| compound | space group | system | theory | result |
|---|---|---|---|---|
| Bi2BaO4 | C2/m, monoclinic | tin-on-bismuth substitution, Wyckoff position 4i (0.43, 0, 0.74), at the chemical potential limit that most favours the defect | r²SCAN+rVV10 with HSE06 band edges | energy of formation for net charge +1 with the electron chemical potential at the VBM -0.39 eV; energy of formation for net charge 0 with the electron chemical potential at the VBM 2.12 eV; energy of formation for net charge -1 with the electron chemical potential at the VBM 3.99 eV |
| AlVO4 (aluminium orthovanadate) | I-4, tetragonal | - | r²SCAN | formation energy -2.82 eV per atom |
| Sc2Ni3Zn2 | R-3m | - | r²SCAN | maximum ρλ over the transport axes 16.3 ×10⁻¹⁶ Ω m² |
| YMgSe2 | R3m | - | r²SCAN | Js 0.13 T; DOS spin polarization at EF -57 % |
| FeMo4B3 | I4/mcm, tetragonal | - | r²SCAN | rigidity modulus 162 GPa; Young's modulus E 411 GPa; Poisson's ratio 0.27; density 8.80 g/cm³; bulk modulus B 297 GPa; elastic anisotropy index Aᵁ 0.29 |
| orthorhombic zinc silicon nitride | Pna21, orthorhombic | - | a hybrid's calculation of manganese's light (HSE06 ΔSCF on r²SCAN+U's structure, scaled to measurement) | Mn²⁺ photoluminescence (PL) energy 2.052 eV |
| Pt2ZrY | P21/m, monoclinic | - | r²SCAN | principal EFG component Vzz at the Y site 1.69 ×10²¹ V/m²; η of the EFG at Y 0.70; principal EFG component Vzz at the Zr site 2.35 ×10²¹ V/m²; η of the EFG at Zr 0.82; magnitude of CQ(Zr) 9.98 MHz; frequency of the uppermost Zr NQR line 2.72 MHz |
| Ca3Pd2Ag | P4/mmm | neutral Ag vacancy, 24-atom cell | HSE | mean density of states in a window of roughly ±0.4 eV centred on EF 0.337 states/eV per atom |
| IrN2 | P21/c | - | HSE | calculated direct band gap 1.843 eV |
| BiSn3In12 | P4/mmm, tetragonal | - | r²SCAN | Bader volume averaged over In sites 26.2 Å3; Bader volume averaged over Sn sites 29.2 Å3; Bader volume averaged over Bi sites 32.7 Å3 |
| Ga3VNb4(101) slab | I4/mcm, tetragonal | 6.7 Å slab | GGA-PBEsol | mean density of states in a window of roughly ±0.2 eV centred on EF 0.860 states/eV per atom |
| InAg4La | F-43m, cubic | - | r²SCAN | first-order pressure coefficient of the electronic gap -7.6 meV/GPa; calculated slope of Eg versus the natural logarithm of volume 0.63 eV; calculated V(∂Eg^dir/∂V) -1.52 eV; bulk modulus B 82.7 GPa |